1. PbHgF₆ (I4₁22): DFT-PBEsol ρ_calc 8.31 g/cm3
2. Ba₆Nb₂O₁₁ (Cm): DFT-HSE06 calculated energy band gap 4.6 eV
3. Mn₂RuAl₂ (I4/mmm): DFT-r2SCAN magnetization M 0.0 μB per atom
4. RbAu (Cmcm): r²SCAN+rVV10 largest principal effective mass of holes 0.74 m0, VB1–VB2 splitting at the VBM 2.57 eV, minimum CB to CB+1 separation ΔE_min around the CBM 1.58 eV, minimum energy spacing between the highest and second-highest valence bands near the band edge 2.36 eV
5. c-Na₃PSe₄: DFT-r2SCAN wavenumber of the lowest-lying optical phonon at the Brillouin zone centre (negative if imaginary) 69.75 cm^-1
6. LuAlB4 (Cmmm): DFT-PBE ρ_calc 6.90 g/cm3, decomposition energy (negative if stable) -37 meV atom⁻¹, cohesion energy 5.91 eV/atom, total density of states (TDOS) at EF 0.12 per eV per atom
7. cinnabar-type HgSe (P3221): r²SCAN+D4 volume per atom 27 Å3/atom [measured: HgSe (F-43m): volume = 28.07 Å³/atom (diffraction)]
8. Zn₂NBr (Pna2₁): r²SCAN+rVV10 static dielectric constant 15
9. BeAu (Pm3̄m): PET-OMAD-S (machine-learned potential) bulk elastic modulus 153 GPa
10. ZnGaSbTe (R3m): DFT-HSE06 calculated energy band gap 1.2 eV
11. L12 Pt3In (Pm-3m): DFT-r2SCAN electronic DOS in a window of about ±0.2 eV centered on the Fermi energy 0.725 states/eV per atom, average Fermi velocity 4.135 10⁵ m/s
12. ScMgH₄ (P4/mmm): DFT-r2SCAN formation energy -0.5 eV/atom